Compound, Symmetry, Case, Method, Remark, Calculated E_g [eV], measured
RbGeF3, No. 160, -, hybrid DFT (HSE06), -, 5.33, -
TlInSiF6, P3m1, -, r2SCAN+rVV10, -, 4.33, -
AgCuS, Cmcm, -, DFT (PBEsol), doubtful: the gap is so narrow that the bands may be crossed or inverted, 0.12, "AgCuS (room-temperature orthorhombic (beta), Cmc21): band gap 0.9 eV (optical diffuse reflectance)"
Sc3AlO6, No. 36, -, DFT (PBE), -, 4.17, -
Cs2TiGe3O9, P-6c2, -, hybrid DFT (HSE06), -, 4.77, -
LaRu2Ge2, No. 139, -, PW91, -, 0.00, -
LiTlO2, No. 141, -, vdW-DF-cx, -, 0.44, -
TiNbGe2Si2, No. 5, biaxially strained by -0.8% in the (100) plane, revPBE, -, 0.00, -
NO2I, No. 11, -, hybrid DFT (HSE06), -, 2.87, -
InAl2N3, P3m1, on the lattice of GaAl2N3, PBE0, -, 3.48, -
sodium lanthanum titanate, No. 155, -, hybrid DFT (HSE06), -, 3.63, -
YAlN2, No. 156, biaxially strained by +3% in the (0001) plane, GW (G0W0 from PBE), -, 2.51, -
LaYSeS2, No. 36, -, hybrid DFT (HSE06), -, 1.45, -
3C-carborundum, -, -, DFT (PBEsol), -, 1.24, "band gap 2.4 eV (3C, 300 K)"
Cu3TeI, No. 25, -, hybrid DFT (HSE06), -, 1.23, -
PbThSi2O8, No. 119, -, hybrid DFT (HSE06), -, 1.91, -